r²SCAN+rVV10 gives C<sub>3</sub>H<sub>4</sub>N<sub>4</sub> (P2<sub>1</sub>/c, No. 14) a hole mass (at 2° from the normal to the ab plane) of 1.5 m_e, a hole mass (along b) of 3.5 m_e and a hole mass (at 2° from a) of 4.4 m_e.
MACE-MPA-0 (machine-learned potential) predicts that YbPdAg<sub>4</sub> (F-43m, No. 216) (fixed YbPdCu<sub>4</sub> cell) has a lowest optical phonon at the zone centre (negative if imaginary) of -75.78 cm⁻¹.
DFT-r2SCAN gives Sr2InGaO5 (Cmc21) a largest Pockels coefficient of 1.14 pm/V, a largest n3r of 8.66 pm/V and a largest n3r over the permittivity along the field of 0.65 pm/V.
vdW-DF-cx predicts that iridium ditelluride (IrTe<sub>2</sub>) (Pnma, No. 62) has a volume of 23.9 Å³/atom. Experiment gives IrTe2 (C2) a volume of 23.77 Å³/atom (100 K, diffraction).
r²SCAN+rVV10 predicts that amorphous In16P12Te72 (remark: a learned potential made the glass; this method failed its lab check; its conductivities tend to be low) has a Allen-Feldman thermal conductivity at 300 K of 0.130 W/(m K) and a thermal diffusivity at 300 K of 0.112 mm²/s.
DFT-r2SCAN gives Fe<sub>2</sub>GaSi (Pm-3m, No. 221) (remark: metallic, and in good metals electrons carry most of the heat) a bulk over shear modulus of 1.89, a longitudinal sound speed of 7.11 km/s, a transverse sound speed of 3.96 km/s, a mean sound speed of 4.41 km/s, a Debye temperature of 593 K and a minimum lattice thermal conductivity of 1.7 W/(m K).
a hybrid's calculation of manganese's light (HSE06 ΔSCF on r²SCAN+U's structure, scaled to measurement) gives β-Mg2P2O7 (C2/m) an energy of Mn²⁺'s emission of 1.927 eV.
DFT-r2SCAN predicts that CaYCuTe<sub>2</sub>S (Cmcm, No. 63) has a bulk modulus of 52 GPa.
r²SCAN+U predicts that Na<sub>2</sub>FeF<sub>5</sub> (C2/c, No. 15) has a distance to the next conduction band of its spin of 0.02 eV, a hole density of states mass of 30 m_e, an effective density of valence states at 300 K of 4e+21 per cm³ and a distance to the next valence band of its spin of 0.79 eV.
DFT-r2SCAN predicts that Rb<sub>2</sub>PbNb<sub>2</sub>O<sub>7</sub> (Imm2, No. 44) has a nearest neighbours (Nb–O) of 1.83 Å, a nearest neighbours (Pb–O) of 2.48 Å and a nearest neighbours (Rb–O) of 2.85 Å.
DFT-r2SCAN gives NiScON (P4/mmm, No. 123) a calculated band gap of 0.67 eV.
DFT-PBEsol gives boron sulfide (B<sub>2</sub>S<sub>3</sub>) (Cmc2<sub>1</sub>, No. 36) a transverse speed of sound in a polycrystal of 4.985 km/s and an elastic Debye temperature of 678.0 K.